Hf3ZrBi2As2 in P3m1; MS0; average volume per atom: 22 Å³/atom
MnLa2BaS5 in I4/mcm, tetragonal; DFT (r2SCAN); average volume per atom: 25 Å³/atom [experiment: volume 24.61 Å³/atom (diffraction)]
Hg3Be3S4Se2 in P3m1, trigonal; PET-OMAD-S+D3(BJ) (machine-learned potential); average volume per atom: 19 Å³/atom
Sn3ZnSr2 in Cm, monoclinic; DFT (r2SCAN); average volume per atom: 31 Å³/atom
BaSrPb4 in P2/m, 1 + 1 superlattice; PET-OMAD-S (machine-learned potential) (remark: doubtful: it relaxed to a cell whose proportions differ from the given one's by over 8%); average volume per atom: 35 Å³/atom
Cs2Sb2SSe3 in P1, triclinic; PET-OMAD-S (machine-learned potential); average volume per atom: 39 Å³/atom
VFeZnO4 in C2/m, monoclinic; r2SCAN+U; average volume per atom: 11 Å³/atom
Sn8PdNi7 in P-1, triclinic; DFT (r2SCAN); average volume per atom: 17 Å³/atom
Au2Al2Sn in P63/mmc; DFT (r2SCAN); average volume per atom: 20 Å³/atom
Al3As2Sb in P3m1; DFT (PBEsol); average volume per atom: 25 Å³/atom
Zr2SrBaO6 in Amm2, orthorhombic; rigid-ion Morse (force field) (remark: doubtful); average volume per atom: 15 Å³/atom
Li2ZrS3 in C2/m; r2SCAN+D4; average volume per atom: 18 Å³/atom